Formula & Symmetry & System & Functional & Remark & Result & observed \\
\hline
half-Heusler CuMgBi & F-43m & at 3 GPa & HSE03 & - & lowest optical phonon at the zone centre (negative if imaginary) 151.3 cm⁻¹ & - \\
Mo2GaC MAX phase & P63/mmc & +2% biaxial strain in the (0001) plane, other dimensions held & LDA & - & calculated band gap 0.0 eV & unstrained Mo2GaC (P63/mmc): band gap 0 eV (a metal, no gap) \\
ZnMn3O7 & R-3 & - & r²SCAN+U & - & net moment 0.8 μB per atom & - \\
CoGa$_{4}$Sc$_{5}$ & P4/mmm & - & SevenNet-0 (machine-learned potential) & - & elastic constant C44 21.83 GPa; Poisson's ratio (Hill average) 0.406; longitudinal speed of sound in a polycrystal 4.348 km/s; transverse speed of sound in a polycrystal 1.726 km/s; elastic Debye temperature 220.4 K & - \\
La3Pt4In7 & C2/m & - & r²SCAN & - & energy of formation -0.9 eV per atom & - \\
AlBa$_{2}$ScTe$_{5}$ & Cmc2$_{1}$ & - & r²SCAN+rVV10 and r²SCAN & - & strongest infrared line 155 cm-1; strongest infrared line's intensity 662 km/mol; total infrared intensity 2392 km/mol; highest polar longitudinal frequency 358 cm-1 & - \\
HgZn3Se4 & Pmn21 & electrons & r²SCAN+SOC & - & highest power factor over relaxation time (300 K) 1.2 ×10¹⁰ W/(m K² s); highest power factor over relaxation time (600 K) 3.4 ×10¹⁰ W/(m K² s); highest power factor over relaxation time (900 K) 6.1 ×10¹⁰ W/(m K² s) & - \\
Ag$_{3}$Cl$_{2}$F$_{6}$Si & C2/m & - & r²SCAN & - & resistivity times mean free path along worst axis 136 ×10⁻¹⁶ Ω m²; spin polarisation of current -70 % & - \\
AgIn$_{4}$Se$_{8}$Sn & R3m & - & r²SCAN+rVV10 & - & calculated band gap 0.0 eV & - \\
B$_{4}$Co$_{5}$Sr$_{2}$ & Fmmm & - & r²SCAN & - & nearest neighbours (Co–B) 2.00 Å; nearest neighbours (Sr–B) 2.89 Å & - \\
Al$_{3}$CdSb$_{5}$ & Pna2$_{1}$ & - & r²SCAN+rVV10 & - & calculated least direct gap 1.05 eV & - \\
MoTa$_{7}$ & Cmmm & - & r²SCAN & - & wavelength (dip in reflectance) 550 nm; reflectance (dip in reflectance) 44 % & - \\
a-ZnSnO$_{3}$ & - & copper interstitial (Cu$_\text{i}$), average over sites & r²SCAN & the same calculation in HSE06 failed its lab check; a learned potential made the glass & transition level above valence band (+3/+2) -0.06 eV; transition level above valence band (+2/+1) 1.16 eV & - \\
Zr2Sn3S4Se6 & P3m1 & - & rVV10 & - & volume 25 Å³ per atom & - \\
BaCa2Mg9 & R-3m & (0001) surface, ending in Ca over Mg and, on the other side, ending in 3 Mg over BaMg2 & r²SCAN & - & mean surface energy 0.78 J/m²; mean tensile surface stress averaged over directions 0.6 N/m & - \\
ordered InSb$_{0.5}$As$_{0.5}$ & P4/mmm & superlattice with a 3 + 3 repeat & PBEsol & - & bulk modulus 63 GPa & - \\
C22H24N4NiO8 & P-1 & N and O on each other's sites, charge: 0 & r²SCAN+rVV10 & ends as another defect, in which an exchanged atom lies far from the site that it was given & energy to exchange two nearby atoms 2.99 eV & - \\
Ta4W3Fe & Pmmm & - & r²SCAN & - & states at the Fermi level 0.49 per eV per atom & - \\
MnGe2Se4 & P21/m & - & r²SCAN+rVV10 & - & net moment 0.0 μB per atom & - \\
Ti2RhIn & P4/mmm & - & r²SCAN & - & net moment 0.0 μB per atom & - \\
Cu$_{2}$Nb & I4/mmm & at the lattice parameters of NbNi$_{2}$ & vdW-DF3-opt1 & - & lowest optical phonon at the zone centre (negative if imaginary) 205.3 cm⁻¹ & - \\
BaSiZn & P6$_{3}$/mmc & - & r²SCAN & - & interband ε2 (3 eV) 13; interband ε2 (5 eV) 7.4 & - \\
GeZrO3 & Pm-3m & - & HSE06 & - & calculated smallest direct gap 2.847 eV; median energy of the optical transitions 6.130 eV & - \\
Al$_{0.875}$Ga$_{0.125}$Sb/Al$_{0.6875}$Ga$_{0.3125}$Sb, strained to InAs (110) & - & - & HSE06+SOC & - & electron barrier from the first layer into the second 0.033 eV; hole barrier from the first layer into the second -0.080 eV; calculated first layer's gap 1.320 eV; calculated second layer's gap 1.273 eV & - \\
CuF$_{5}$Mg & C2/c & - & r²SCAN & - & hole mass (at 9° from a) 7.4 m_e; hole mass (along b) 8.2 m_e & - \\
Ba$_{2}$PtSi$_{3}$ & Pmm2 & - & r²SCAN & - & energy of formation -0.7 eV per atom & - \\
Y3Ni2Si4 & C2/m & - & r²SCAN & - & width of hyperbolic range 0.00 eV; mean interband ε2 from 800 to 2500 nm 29 & - \\
B$_{2}$Co$_{5}$GeMg$_{2}$ & P4/mbm & - & r²SCAN & - & density 6.89 g/cm³; energy above competing phases 25 meV/atom; cohesive energy 4.53 eV/atom; states at Fermi level 0.26 per eV per atom & - \\
SbTeY$_{2}$ & P4/mmm & - & r²SCAN & - & lowest optical phonon at the zone centre (negative if imaginary) 58.64 cm⁻¹; resistivity from phonons at 300 K (in the basal plane) 24.88 μΩ cm; resistivity from phonons at 300 K (along c) 21.87 μΩ cm; electron-phonon coupling constant λ 0.315; electrons' mean free path at 300 K 8.669 nm & - \\
Ga$_{2}$Li$_{3}$Mg(10$\bar{1}$0) surface & P6$_{3}$/mmc & - & r²SCAN & - & surface energy 0.7 J/m² & - \\
body-centered cubic sodium & - & -1.5% (111) biaxial strain & HSE06 & doubtful: differences from other cells or methods may come from unequal k-meshes, smearings or other settings & mean in-plane stress, positive in tension -0.306 GPa & - \\
Br$_{6}$Cd$_{2}$Pb & C2/m & - & r²SCAN+rVV10 & - & mean Bader basin volume (Pb) 24.9 Å³; mean Bader basin volume (Cd) 17.1 Å³; mean Bader basin volume (Br) 36.3 Å³ & - \\